DFT results

## CsMo2O3(PO4)2 (P21/c, no. 14)
r²SCAN+U results
Neel temperature: 2.8 K
MFA critical temperature Tc: 16 K
Weiss temperature θW: -17 K
total magnon bandwidth W_mag: 6.9 meV
highest magnon speed: 3.5 km/s

## YCrO4 (I41/a, no. 88)
r²SCAN+U results
Neel temperature: 6.3 K
MFA critical temperature Tc: 8.8 K
Weiss temperature θW: 6.3 K
total magnon bandwidth W_mag: 9.6 meV
highest magnon speed: 0.70 km/s
measured: Néel temperature = 18.5 K

## Li8NbO6 (P-1, no. 2)
DFT-r2SCAN results
Neel temperature: 14 K
MFA critical temperature Tc: 21 K
Weiss temperature θW: -14 K
total magnon bandwidth W_mag: 12 meV
highest magnon speed: 6.6 km/s
minimum magnon velocity v_min: 2.4 km/s